Calculated properties

We ran r2SCAN+rVV10 on orthorhombic C4H4Li2O6 [C2221] (at 300 K) and found that its cubic anharmonic force as a percentage of the harmonic force at classical thermal displacements is 13.
We ran r2SCAN+D3(BJ) on phosphorus incorporated on the oxygen sublattice (3-fold site) in orthorhombic CuGeO3 (1 in 24) (remark: not the ground state; doubtful) and found that its ΔE_sub is 4.28 eV.
When Cu2MgSiS4 [I-42m] is calculated with DFT (r2SCAN), the 11 component of the elastic stiffness tensor in Voigt notation is 113 GPa, the 12 component of the elastic stiffness tensor in Voigt notation is 72.1 GPa, the 13 component of the elastic stiffness tensor in Voigt notation is 66.0 GPa, the 33 component of the elastic stiffness tensor in Voigt notation is 101 GPa, the 44 component of the elastic stiffness tensor in Voigt notation is 44.2 GPa and the 66 component of the elastic stiffness tensor in Voigt notation is 43.4 GPa.
When triclinic C6H16Cl6N4O4Re [P-1] is calculated with r2SCAN+rVV10, the nitrogen 2p occupation number per atom is 3.2, the occupied N 2p band center relative to the valence band maximum is -6.69 eV, the hydrogen 1s occupation number per atom is 0.4, the occupied H 1s band center relative to the valence band maximum is -7.77 eV, the rhenium 5d occupation number per atom is 4.9 and the occupied Re 5d band center relative to the valence band maximum is -2.92 eV.
When tetragonal Ir5Mg3B2 [P4/mbm] is calculated with DFT (r2SCAN), the Fermi-level DOS including spin-orbit effects is 0.38 per eV per atom and the atomisation energy per atom including spin-orbit effects is 5.41 eV/atom.
We ran DFT (r2SCAN) on tetragonal PdHfAs [I4/mmm] and found that its enthalpy of formation is -0.83 eV/atom.
We ran DFT (r2SCAN) on amorphous Ga64In36 oxide (remark: a learned potential made the glass) and found that its DC dielectric constant is 13.042.
Measurements on TiO2 (P42/mnm) find a Young's modulus of 285.1 GPa (Hill average of measured elastic constants). Measurements on TiO2 (rutile, P42/mnm) find a shear modulus of 113.6 GPa (298 K). When TiO2(H) is calculated with DFT (r2SCAN), the G-modulus is 42 GPa and the E is 111 GPa.
We ran hybrid DFT (HSE06) on hexagonal NiEr2As2 [P63/mmc] and found that its intrinsic electrical conductivity in the a direction divided by the relaxation time at 300 K is 100 ×10¹⁸ per Ω m s, its intrinsic electrical conductivity in the a direction divided by the relaxation time at 600 K is 110 ×10¹⁸ per Ω m s, its intrinsic electrical conductivity in the a direction divided by the relaxation time at 900 K is 120 ×10¹⁸ per Ω m s, its intrinsic σ/τ along c at 300 K is 49 ×10¹⁸ per Ω m s, its intrinsic σ/τ along c at 600 K is 47 ×10¹⁸ per Ω m s and its intrinsic σ/τ along c at 900 K is 44 ×10¹⁸ per Ω m s.
When MgTa2O6 [C2/m] is calculated with DFT-PBEsol, the average distance from the Ta site to its 5 nearest neighbors is 1.960 Å.
We ran hybrid DFT (HSE06) on rhombohedral RuSrBa2O6 [R-3] (remark: not the ground state) and found that its cell volume per atom is 15.5 Å3/atom.
We ran DFT (r2SCAN) on tetragonal PbSn2Si [I-42d] and found that its electronic DOS in a window of about ±0.2 eV centered on the Fermi energy is 0.043 states/eV per atom.